{"compound": "Ba₂O₆RuTi", "space_group": "Fm3̄m, no. 225", "system": "+3% shear strain between [110] and [001]", "method": "MACE-MPA-0 (machine-learned potential)", "strain energy [meV/atom]": 3.425, "shearing stress (τ) [GPa]": 2.766}
{"compound": "Al₂LiPt", "space_group": "Fm3̄m, no. 225", "system": "on the lattice of LiPtGa2", "method": "PET-OMAD-S (machine-learned potential)", "frequency of the lowest Γ-point optical mode (negative values denote imaginary frequencies) [cm^-1]": 179.8}
{"compound": "3R beta-CuSCN", "space_group": "R3m", "experimental value": "CuSCN (Pbca): volume 16.53 Å³/atom (diffraction)", "method": "r2SCANh", "cell volume per atom [Å³ per atom]": 17.2}
{"compound": "CaH₃K", "space_group": "Pnma, no. 62", "method": "the Bethe-Salpeter equation (on r2SCAN's bands)", "BSE binding energy of the lowest singlet exciton [eV]": 1.112, "energy of the first bright exciton relative to the lowest singlet exciton [meV]": 223, "energy of the first non-dark singlet exciton relative to the lowest singlet [meV]": 88, "total oscillator strength of the first bright excitonic transition [per nm³]": 2.92, "oscillator strength f of the lowest-energy bright exciton, maximized over light polarization [per nm³]": 8.8, "exciton singlet–triplet splitting [meV]": 294.0}
{"compound": "Rb2ZnSiTe4", "space_group": "C2", "method": "r2SCAN meta-GGA", "ΔEf [eV per atom]": -0.75}
{"compound": "HfN₄NaZr₂", "space_group": "Cmmm, no. 65", "method": "PBEsol, Reuss's bound at 300 K", "PBEsol Reuss bulk modulus KR at 300 K [GPa]": 203.1}
{"compound": "BaCoGeLi", "space_group": "P2₁/m, no. 11", "method": "DFT (PBE)", "maximum atomic magnetic moment μ_max [Bohr magnetons]": 0.91, "saturation magnetization [T]": 0.00, "unsigned degree of spin polarisation at EF [%]": 0.0, "energy gain of the FM state over the most stable alternative spin configuration [meV per magnetic atom]": -7}
{"compound": "Cs₃NiO₆", "space_group": "C2/m, no. 12", "method": "r2SCAN+U", "density [g/cc]": 3.70, "signed distance to the hull of all other phases (positive above) [meV/atom]": 37}
{"compound": "copper(I) vanadate", "space_group": "I4̄2m, no. 121", "method": "r2SCAN+U", "density [g/cc]": 5.52, "signed distance to the hull of all other phases (positive above) [meV/atom]": 55}
{"compound": "GePdTi", "space_group": "P31m, no. 157", "method": "DFT (PBEsol)", "unit-cell parameter a [Å]": 6.557, "c lattice constant [Å]": 3.686}
{"compound": "CdNa₂Sb₂Sr", "space_group": "Pmc2₁, no. 26", "system": "temperature: 300", "method": "Boltzmann equation in PET-MAD, on a structure that the potential relaxed and DFT didn't", "isotropic average of the lattice thermal conductivity κl at 300 K from MLP-based BTE calculations [W m⁻¹ K⁻¹]": 0.67, "largest eigenvalue of the κl tensor at 300 K (MLIP + BTE) [W m⁻¹ K⁻¹]": 0.85, "Boltzmann-transport lattice thermal conductivity κl along the poorest-conducting direction at 300 K from a machine-learned force field [W m⁻¹ K⁻¹]": 0.46, "max/min LTC anisotropy at 300 K (MLIP-BTE)": 1.84, "MLIP-BTE average κ_lat at 300 K with no isotope scattering [W m⁻¹ K⁻¹]": 0.67, "MLIP-BTE average phonon linewidth normalized by frequency at 300 K [%]": 3.6}
{"compound": "Sr2CrOsO6", "space_group": "P4/mbm", "method": "r2SCAN+U", "ΔEf [eV per atom]": -2.43}
{"compound": "Ta₃Ti(010) surface", "space_group": "Cmmm, no. 65", "system": "4.7 Å film", "method": "DFT-LDA", "remark": "doubtful: it includes the strain energy of another functional's geometry", "E_surf [J m⁻²]": 2.68}
{"compound": "Ga₂Li₃", "space_group": "R3̄m, no. 166", "method": "PW91", "electronic density of states near the Fermi level (within about 0.2 eV) [states/eV per atom]": 0.196}
{"compound": "ordered Sc₀.₅In₀.₅N", "space_group": "R3̄m, no. 166", "method": "DFT (PBEsol)", "cell volume per atom [Å³ per atom]": 11.8}
{"compound": "AsBa₄BiO", "space_group": "I4mm, no. 107", "method": "mBJ", "calculated TB-mBJ direct–fundamental bandgap difference ΔEg [eV]": 0.00}